First-principles data

K5HCl4 (Immm) | r²SCAN+rVV10 shifted to the HSE06 gap | RI (long-wavelength limit): 1.55 | electronic contribution to the dielectric constant: 2.41 | real part of the complex refractive index at 589 nm: 1.57 | zero-frequency electronic birefringence Δn(0): 0.003 | birefringence Δn at 589 nm: 0.004 | Abbe number: 38
Sn8SSe6Te (Cmmm) | DFT-r2SCAN (remark: without LO-TO splitting) | ω_max(Γ): 161 cm⁻¹
V2O5 (Pnma), O vacancy, site 4c at 0.29 0.25 0.88, in equilibrium with the phases into which the crystal would decompose | r²SCAN+rVV10 with HSE06 band edges (remark: further charges may be stable) | defect formation energy at the valence band maximum (q = +2): -4.01 eV | defect formation energy at the valence band maximum (q = +1): -1.33 eV
KLiRhF6 (P312) | DFT-r2SCAN | magnetic moment per atom: 0.11 μB per atom
Fe3IrSi4 (No. 146) | r²SCAN + SOC | anisotropy constant K: 0.76 MJ/m³ | magnetic anisotropy energy (MAE): 0.15 meV per magnetic atom
H4K2Pd (No. 139), holes in the valence band | HSE06 + SOC (remark: The holes are so heavy that they may hop rather than move in bands, which the calculation assumes) | 300 K Seebeck coefficient when doped to 1e+18 carriers per cubic centimeter: 778 μV K⁻¹ | 300 K Seebeck coefficient when doped to 1e+19 carriers per cubic centimeter: 580 μV K⁻¹ | 300 K Seebeck coefficient when doped to 1e+20 carriers per cubic centimeter: 382 μV K⁻¹ | 300 K Seebeck coefficient when doped to 1e+21 carriers per cubic centimeter: 189 μV K⁻¹
CoP (Pnma) | DFT-r2SCAN | 11 component of the elastic stiffness tensor in Voigt notation: 381 GPa | 12 component of the elastic stiffness tensor in Voigt notation: 125 GPa | 13 component of the elastic stiffness tensor in Voigt notation: 115 GPa | 22 component of the elastic stiffness tensor in Voigt notation: 335 GPa | 23 component of the elastic stiffness tensor in Voigt notation: 137 GPa | 33 component of the elastic stiffness tensor in Voigt notation: 328 GPa
Cd2MgTe3 (No. 9) | r²SCAN + SOC | intrinsic carrier concentration at 900 K: 1.3e+15 per cm³
As2CdZn2 (No. 142) | DFT-HSE06 | calculated smallest direct band-gap energy E_g,dir: 0.70 eV
gamma-sodium aluminate | DFT-r2SCAN | Al quadrupolar coupling magnitude: 1.60 MHz | highest NQR transition frequency for Al: 0.439 MHz | principal EFG component V_zz at the O site: 2.90 ×10²¹ V/m² | EFG asymmetry parameter η at the O site: 0.22 | O quadrupolar coupling magnitude: 1.79 MHz | highest NQR transition frequency for O: 0.533 MHz
Ag2Br3Rb (No. 63) | derived from G₀W₀@HSE06 | G0W0 correction to the HSE06 band gap: 1.14 eV
F6PuRbZn (No. 74) | r²SCAN+U | distance to the convex hull: 85 meV/atom | theoretical density: 5.76 g/cm³
magnesium telluride (No. 166) | B1WC | calculated E_gap: 2.87 eV [expt.: MgTe (F-43m): band gap 3.67 eV (2 K)]
KMgVF6 (Imma) | r²SCAN+U | distance to the convex hull: 31 meV/atom | theoretical density: 2.80 g/cm³
Al2HfNi4Ti (No. 123) | DFT-r2SCAN | 11 component of the elastic stiffness tensor in Voigt notation: 288 GPa | 12 component of the elastic stiffness tensor in Voigt notation: 95.9 GPa | 13 component of the elastic stiffness tensor in Voigt notation: 147 GPa | 33 component of the elastic stiffness tensor in Voigt notation: 240 GPa | 44 component of the elastic stiffness tensor in Voigt notation: 81.8 GPa | 66 component of the elastic stiffness tensor in Voigt notation: 49.2 GPa
BaMg2Zn (No. 160) | DFT-r2SCAN | CIELAB lightness: 77 | CIE a*: -1 | yellowness (b*): -6 | chroma in the CIE L*a*b* colour space: 6
HfSe8TaTiZr (No. 10) | rVV10 | average volume per atom: 24.3 Å^3/atom
silver niobate (No. 63), holes in the valence band | r²SCAN + SOC (remark: The undoped crystal's own electrons and holes change the coefficient by 10 μV/K or more up to 10¹⁸ per cm³ at 900 K, and the second set's often at heavier doping and lower temperature too. Those values hang on the gap, and on giving electrons and holes the same relaxation time. r2SCAN usually makes a gap too narrow. HSE06 gives these bands a gap of 2.36 eV) | 300 K Seebeck coefficient when doped to 1e+18 carriers per cubic centimeter: 594 μV K⁻¹ | 300 K Seebeck coefficient when doped to 1e+19 carriers per cubic centimeter: 400 μV K⁻¹ | 300 K Seebeck coefficient when doped to 1e+20 carriers per cubic centimeter: 236 μV K⁻¹ | 300 K Seebeck coefficient when doped to 1e+21 carriers per cubic centimeter: 145 μV K⁻¹
AlCTaTi (No. 186) | DFT (LDA) | mean density of states in a window of roughly ±0.2 eV centred on E_F: 0.346 states/eV per atom
CaF6FeSn (No. 102) | DFT-HSE06 | highest Fe on-site moment magnitude within atom-centered spheres: 3.43 Bohr magnetons
BiCuS4Zr (No. 74) | r²SCAN + SOC (remark: The undoped crystal's own electrons and holes change the coefficient by 10 μV/K or more up to 10¹⁹ per cm³ at 600 K and up to 10²⁰ at 900 K, and the second set's often at heavier doping and lower temperature too. Those values, of which some even have their sign reversed, hang on the gap, and on giving electrons and holes the same relaxation time. r2SCAN usually makes a gap too narrow. HSE06 gives these bands a gap of 0.87 eV) | S_c (undoped, 300 K): 207 μV K⁻¹ | S_c (undoped, 600 K): 213 μV K⁻¹ | S_c (undoped, 900 K): 202 μV K⁻¹
Fe2Pd6Sb (Fmmm) | DFT-r2SCAN | product of resistivity and electron mean free path along the least favourable axis: 40.2 ×10⁻¹⁶ Ω m²
C3Ge5 (No. 8) | DFT (LDA) | ΔH_f: 0.62 eV per atom
Cu7S4 (No. 62) | DFT-r2SCAN | absorption cross section per unit volume of a small sphere in water from 400 to 700 nm: 5.6 μm²/μm³ | absorption cross section per unit volume of a small sphere in water from 700 to 1350 nm: 6.7 μm²/μm³
CrSe3Si (No. 148) | r²SCAN+rVV10 | 11 component of the elastic stiffness tensor in Voigt notation: 133 GPa | 12 component of the elastic stiffness tensor in Voigt notation: 32.1 GPa | 13 component of the elastic stiffness tensor in Voigt notation: 11.8 GPa | 33 component of the elastic stiffness tensor in Voigt notation: 34.2 GPa | 44 component of the elastic stiffness tensor in Voigt notation: 8.5 GPa | 14 component of the elastic stiffness tensor in Voigt notation: 0.0 GPa
NaMnBrF2 (P21/m) | r²SCAN+U shifted to the HSE06 gap | refractive index along the b axis at 589 nm: 1.65 | refractive index at 589 nm at 51° to the c axis: 1.66 | refractive index at 589 nm for light polarized at 37° to a: 1.70
Ba3O9SnTi2 (No. 164) | DFT-PBEsol (remark: doubtful) | effective mass of electrons: 1.36 m_e
AgScCr2O8·2H2O (No. 2) | r²SCAN + SOC (remark: The undoped crystal's own electrons and holes change the coefficient by 10 μV/K or more up to 10¹⁸ per cm³ at 900 K, and the second set's often at heavier doping and lower temperature too. Those values hang on the gap, and on giving electrons and holes the same relaxation time. r2SCAN usually makes a gap too narrow. HSE06 gives these bands a gap of 2.81 eV; The holes are so heavy that they may hop rather than move in bands, which the calculation assumes) | σ/τ (undoped, 900 K): 0.00025 ×10¹⁸ per Ω m s
monoclinic HfO2 (P21/c), C on O's site next to Y on Hf's site | DFT-r2SCAN | metastable (4+/3+) level relative to the valence band maximum: 0.90 eV | metastable (2+/+) level relative to the valence band maximum: 2.45 eV | metastable (+/0) level relative to the valence band maximum: 2.14 eV | metastable (0/−) level relative to the valence band maximum: 2.68 eV | metastable (−/2−) level relative to the valence band maximum: 2.42 eV
AuS2Y (No. 166), H at an interstitial site | r²SCAN+rVV10 with HSE06 band edges (remark: further charges may be stable) | (+/−) level relative to the valence band maximum: 1.24 eV | (+/−) level's depth below the conduction band minimum: 1.52 eV
AlBi2Fr2Li (No. 72) | r²SCAN+rVV10 | distance to the convex hull: 0.0 meV/atom | theoretical density: 6.68 g/cm³ | formation enthalpy with spin-orbit coupling: -0.498 eV per atom
AgTaO(SeO3)2 (Cmcm), holes | HSE06 + SOC (remark: The holes are so heavy that they may hop rather than move in bands, which the calculation assumes) | peak relaxation-time-normalized power factor at room temperature: 9.0 ×10¹⁰ W/(m K² s) | peak relaxation-time-normalized power factor at 600 K: 7.5 ×10¹⁰ W/(m K² s) | peak relaxation-time-normalized power factor at 900 K: 5.7 ×10¹⁰ W/(m K² s)